r2SCAN+rVV10 with HSE06 band edges run on rhombohedral Sr₂NI(112̄0)/hexagonal MoTe₂(0001), coincidence cell 2 finished: valence offset (film less substrate) = 0.384 eV, conduction offset (film less substrate) = 1.97 eV
r2SCAN+rVV10 run on single-layer HfSe₂/Bi(0001) interface finished: unrelaxed work of separation = 0.294 J/m², spacing = 3.22 Å, work function of the contact = 4.148 eV, change of vacuum level on adding the sheet = 0.764 eV
PBEsol run on Sb2ZrO5 in Cmc21 finished: bulk modulus = 43 GPa
r2SCAN+rVV10 run on orthorhombic ZnAs(100) covered by rhombohedral BaSnF₆(101̄0) finished: work of separation = 0.29 J/m², shortest distance across = 2.35 Å, interface dipole = -0.57 eV
r2SCAN run on Co2Ge in Pnma, (001) surface, ending in Co over Ge finished: surface energy = 1.52 J/m²
SCAN run on Ti3AlC2 in P63/mmc finished: longitudinal speed of sound = 9.07 km/s, transverse speed of sound = 5.68 km/s, Debye temperature = 799 K; vs measured: longitudinal speed of sound = 8880 m/s (312 MAX phase), transverse speed of sound = 5.44 km/s (polycrystal, ultrasonic pulse-echo), Debye temperature = 758 K (polycrystal, from elastic constants, ultrasonic pulse-echo)
r2SCAN run on orthorhombic LaAuZn₃ in Cmcm, No. 63 finished: unscreened plasma energy of free electrons = 4.00 eV, least unscreened plasma energy over polarisations = 3.53 eV, lowest plasmon = 11.98 eV, plasmonic quality −ε1/ε2 at 633 nm = 0.50, sunlight absorbed by an opaque piece = 34 %, daylight through a 10 nm film = 27 %
r2SCAN+rVV10 run on monoclinic GeIrTe₄ in C2/m, No. 12 finished: calculated layer band gap = 0.00 eV
HSE06 run on triclinic Gd₅Co₂O₁₂ in P1, No. 1 finished: calculated least direct gap = 1.77 eV
HSE06 run on FrK(ClO4)2 in R-3m finished: calculated band gap = 7.67 eV
r2SCAN run on amorphous Si₀.₆Al₀.₂₆Y₀.₀₈La₀.₀₆O₁.₆₄₃N₀.₁₀₅ (remark: a learned potential made the glass) finished: formation energy = -2.945 eV/atom
r2SCAN+rVV10 run on amorphous Sb₁₈Ge₁₄Te₅₁Se₁₇ (remark: a learned potential made the glass) finished: harmonic heat capacity (500 K) = 0.223 J/(g K), harmonic heat capacity (600 K) = 0.224 J/(g K)
r2SCAN run on La2Rh5Cu2In in P4/mbm finished: permittivity at 633 nm (ε1) = -3.1, permittivity at 633 nm (ε2) = 19
LDA run on Cu8As in I4/mmm (remark: doubtful: it includes the strain energy of another functional's geometry) finished: formation energy = 0.05 eV per atom
r2SCAN run on trigonal ordered Mg₀.₈Cd₀.₂S in P3m1, No. 156, absolute temperature 300 K finished: frequency below which heat is carried (50%) = 92 cm-1, frequency below which heat is carried (90%) = 169 cm-1
r2SCAN shifted to the HSE06 gap run on monoclinic Ba₂Y₂O₅ in C2/m, No. 12 finished: refractive index at long wavelengths = 1.93, electronic permittivity = 3.71, refractive index at 589 nm = 1.96, birefringence at long wavelengths = 0.021, birefringence at 589 nm = 0.023, Abbe number = 38